Simulation summary

1. As4CuIr3La2 [P-4m2]: DFT-r2SCAN calculated band gap 0.00 eV
2. N2TaTi [Pmn21]: DFT-r2SCAN calculated band gap 0.00 eV
3. BeS4Zn3 [I-42m]: DFT-HSE06 calculated band gap 4.01 eV
4. MoS2Se2V [P3m1], under 2 GPa: BEEF-vdW calculated band gap 0.00 eV
5. Cl5CoCsRb2 [I4/mcm]: r²SCAN+U+rVV10 calculated band gap 3.57 eV
6. In2Sc [Pnma]: DFT-r2SCAN calculated band gap 0.00 eV
7. WSnO4 [Pnna], +4.5% shear strain between [001] and [100]: r²SCAN+rVV10 calculated band gap 1.59 eV [measured: unstrained WSnO4 (α, orthorhombic, Pnna): band gap = 1.7 eV]
8. CdCu4S7Si2 [C2]: evGW@r²SCAN calculated band gap 2.21 eV
9. ordered RuGe0.5Si0.5 (110) [Fm-3m], 4.2 Å thick: DFT-HSE06 calculated band gap 0.00 eV [measured: bulk RuGe0.5Si0.5 (alloy, P213): band gap = 0.2 eV (electrical transport)]
10. germanium(II) sulfide [P4/m]: r²SCAN+rVV10 calculated band gap 1.14 eV [measured: GeS (phase not stated): band gap = 1.65 eV (direct)]
11. BEu3O9W [P63]: DFT-HSE06 calculated band gap 3.24 eV
12. inverse spinel magnesium orthostannate [Imma]: DD-RSH-CAM with spin-orbit coupling calculated band gap 6.21 eV